Calculated properties

Crystal; Symmetry; Functional; Incompressibility [GPa]; lab value
Ca3AsP2; P-62m; r²SCAN+rVV10; 56; -
tetragonal Rb2CaH4; #139; r2SCAN; 19; -
cubic Ca4As2Se; #227; r²SCAN+rVV10; 38; -
tetragonal Nb2SiP; #99; PET-OMat-S (machine-learned potential); 153; -
MnPtAl; P63/mmc; r2SCAN; 154; -
monoclinic ScIn3Al3N7; #8; MACE-MPA-0 (machine-learned potential); 136; -
orthorhombic PbSbO2I; #63; MACE-MPA-0+D3(BJ) (machine-learned potential); 48; -
monoclinic AgCu3F6; #12; r2SCAN; 71; -
Sr4Hf3SnO12; P-1; r2SCAN; 166; -
body-centered cubic Li; -; MACE-MPA-0 (machine-learned potential); 17; bulk modulus 11.6 GPa (isothermal)
monoclinic Mg48Si34O85(OH)62; #6; HSE06+D3, Reuss's bound, as under hydrostatic pressure; 67; -
o-LuMnO3; -; r2SCAN; 182; -
C6H12N5NaO5; P-1; r²SCAN+rVV10; 22; -
Al4Cr2O9; P-3c1; r²SCAN+U; 249; -
cubic HfNi4Au; #216; r2SCAN; 211; -
SrScGa2; Amm2; PBEsol; 41; -
rhombohedral CaPbSe2; #166; r²SCAN+rVV10; 54; -
triclinic NiRh6Ir2; #2; r2SCAN; 285; -
monoclinic NaAgIn2S2Te2; #5; HSE06; 33; -
Nb6Mn6Ge4BAs; P-62m; r2SCAN; 160; -
Ca2La(O2)2F3; Cmcm; r2SCAN; 96; -
ScHfRuCu; P4mm; r2SCAN; 137; -
Cu2Au5Zn; I4/mmm; r2SCAN; 151; -
tetragonal Sc2CoNi; #123; r2SCAN; 109; -
Mg6AuGa2; P-62m; r2SCAN; 56; -
monoclinic Bi2Te3; #8; r²SCAN+D3(BJ); 28; Bi2Te3 (alpha, rhombohedral tetradymite, R-3m): bulk modulus 32.5 GPa
tetragonal Pd2AgAu9; #123; r2SCAN; 152; -
rhombohedral Tm(HCO2)3; #160; r2SCAN; 99; -
tetragonal HfZrRu2Sn2; #115; PBEsol; 142; -
LaScO3; P-6m2; PET-OMat-S+D3(BJ) (machine-learned potential); 111; -
GaAlN2; Pna21; r2SCAN; 204; -
orthorhombic Ba2YCu4O8; #65; PBEsol; 122; bulk modulus 118 GPa (powder, neutron diffraction)